Calculated properties

Ga2AsP(001) [zincblende (100)]/CuCl(100), lattice match 2 by r2SCAN+rVV10 => minimum film–substrate interatomic distance 2.16 angstrom
tetragonal Ti2Cu2La2Ba2O11 in P4/mmm, #123 by r2SCAN+U => computed E_g (direct) 1.70 eV
KVP2S7 in C2 by r²SCAN => electron DOS mass m_de 8.5 m₀, effective DOS N_c (T = 300 K) 6.2e+20 per cm³, energy difference from the first conduction band to the next with the same spin 1.02 eV, hole effective mass m_h* 8.6 m₀, effective hole mass for density of states calculations 5.5 m₀, effective valence band density of states (300 K) 3.3e+20 per cm³
V3W2Cr4 in P-3m1 by r²SCAN => reflectivity at 450 nm 57 %, reflectivity at 550 nm 58 %, reflectivity at 633 nm 58 %, reflectivity at 650 nm 59 %
rhombohedral DyKS2 in R-3m, #166, Zr substituting for Dy by r2SCAN+rVV10 with HSE06 band edges (remark: further charges may be stable; 4f levels left out) => (+1/0) donor level above the valence band 2.43 eV, (+1/0) donor level below the conduction band 0.79 eV
cubic CdNaCs2F6 in Fm-3m, #225, +3.6% biaxial strain in the (001) plane by AM05 => lowest optical phonon frequency at Γ (imaginary shown as negative) 16.04 cm⁻¹
orthorhombic MgBaO2 in Cmcm, #63 by r2SCAN shifted to the HSE06 gap => refractive index n_a at 589 nm 1.88, refractive index n along [010] at λ = 589 nm 1.89, refractive index for 589 nm light polarised parallel to the c-axis 1.87
orthorhombic BiZnSr2As in Cmc21, #36 by r2SCAN+rVV10 => splitting of the top two valence bands 0.49 eV
monoclinic ZrO2, C–Mg complex (C_O–Mg_Zr) by r²SCAN => metastable (+4/+3) transition level above the valence band 2.33 eV, metastable (+3/+2) triple donor level above the valence band 1.08 eV, metastable (+2/+1) double donor level above the valence band 2.78 eV, metastable (+1/0) donor level above the valence band 2.65 eV, metastable (0/-1) acceptor level above the valence band 2.98 eV, metastable (-1/-2) double acceptor level above the valence band 2.84 eV
tetragonal C4H6CuN3 in I-42d, #122 by r2SCAN+rVV10 => average volume per atom 8.7 A^3/atom [expt.: volume 9.29 Å³/atom (293 K, diffraction)]
monoclinic C6FI2N3O6 in C2, #5, +2% uniaxial strain along [001], other dimensions held by N12 => computed minimum direct band gap 2.088 eV
orthorhombic InNa5O4 in Pmmn, #59, (010) slab, 11.4 Å film by HISS => surface electron affinity (EA) 1.60 eV